Computed values

We ran r2SCAN on TaNiP2 [Pnma] and found that its spectral reflectance R(λ) at 450 nm is 45 %, its spectral reflectance R(λ) at 550 nm is 48 %, its spectral reflectance R(λ) at 633 nm is 50 % and its spectral reflectance R(λ) at 650 nm is 50 %. We ran r2SCAN on a self-trapped electron in Sr$_2$CuGaO$_3$S [P4/nmm] (remark: no self-trapped carrier was found) and found that its stabilisation energy of the self-trapped state is 0.00 eV. We ran r2SCAN on Ga$_2$Al$_4$O$_9$ [C2/m] and found that its crystallographic density D$_x$ is 4.48 g/cm^3, its signed distance to the hull of all other phases (positive above) is 10 meV per atom and its cohesive energy of the solid is 5.93 eV/atom. When Cu$_2$FeGaO$_4$ [P-3m1] is calculated with r2SCAN+U shifted to the HSE06 gap, the calculated E$_{onset}$ − E$_g$ is 0.14 eV, the threshold energy for direct absorption of 10 per micrometer is 2.13 eV, the direct-transition absorption coefficient α(589 nm) is 6.9 per μm and the photovoltaic efficiency limit of a 0.5 μm film from direct optical transitions is 21.5 %. We ran r2SCAN+rVV10 on SrZnAsI [R-3m] and found that its χ (monolayer) is 4.96 eV, its layer height h from lowest to highest nucleus is 11.18 Å, its lattice strain on going from bulk to free-standing monolayer is 0.0 %, its bulk layer spacing d is 14.65 Å and its closest interlayer contact distance is 4.27 Å. When La$_2$WO$_6$ [Pmn2$_1$] is calculated with r2SCAN, the maximum thickness-shear-mode (TSM) coupling coefficient k² is 0.6 %, the maximum effective transverse piezoelectric coefficient e$_{31}$,f is 0.51 C/m2 and the max. energy harvesting FoM is 1.2 GPa. We ran HSE06 on KNbO3 [Pm-3m] (+1% uniaxial strain along [001]) and found that its volume per atom is 12.7 Å³/atom. Experimentally, unstrained KNbO3 (P4mm) has a volume of 12.98 Å³/atom (diffraction). When Ba3Ce2O5F2 [I4/mmm] is calculated with r2SCAN+U, the electron DOS effective mass is 1.1 m_e, the electron effective density of states (Nc) at 300 K is 2.8e+19 cm⁻³, the energy offset of the next same-spin conduction band is 0.04 eV, the density-of-states mass m$_d$* for holes is 35 m_e, the effective density of states in the valence band at 300 K is 5.1e+21 cm⁻³ and the spacing between the uppermost valence band and the next one of like spin is 0.00 eV. We ran r2SCAN+U on the CaFe$_4$O$_6$ (001) surface [Cmcm] (top layer a half layer of O, then Fe) and found that its average surface stress (f$_{xx}$ + f$_{yy}$)/2 (positive in tension) is 0.4 N/m. We ran r2SCAN+U+rVV10 on K2HgMnCl6 [P-1] and found that its electron DOS effective mass is 0.49 m_e, its electron effective density of states (Nc) at 300 K is 8.7e+18 cm⁻³, its energy offset of the next same-spin conduction band is 0.77 eV, its effective mass of a hole (m*$_h$) is 0.71 m_e, its density-of-states mass m$_d$* for holes is 1.6 m_e and its effective density of states in the valence band at 300 K is 5e+19 cm⁻³. When calcium peroxide [C2/c] is calculated with HSE06, the calculated E$_{gap}$ is 5.17 eV. When holes in YMgInS$_4$ [Imma] is calculated with HSE06+SOC, the thermoelectric power (TEP) at 600 K with doping of 1e+18 per cubic centimetre is 688 μV K⁻¹, the thermoelectric power (TEP) at 600 K with doping of 1e+19 per cubic centimetre is 490 μV K⁻¹, the thermoelectric power (TEP) at 600 K with doping of 1e+20 per cubic centimetre is 297 μV K⁻¹ and the thermoelectric power (TEP) at 600 K with doping of 1e+21 per cubic centimetre is 130 μV K⁻¹. We ran r2SCAN+rVV10 on half-Heusler HoNiSb(110) with a fluorite-type HgF$_2$(110) overlayer and found that its work of separation is 4.06 J/m² and its minimum distance across the interface d$_{min}$ is 2.01 Å. When a Zn substitutional on Cu (Zn$_{\mathrm{Cu}}$) in Cu$_2$HgGeS$_2$Te$_2$ [Fmm2] (1 in 8) is calculated with LDA, the average DOS within approximately ±0.4 eV of the Fermi level is 0.159 states/eV per atom. We ran r2SCAN on Hf$_4$RuCu [F-43m] and found that its calculated E$_{gap}$ is 0.00 eV. When MnPd$_6$Ga$_5$ [Cmmm] is calculated with r2SCAN, the net spin moment is 0.36 Bohr magnetons per atom.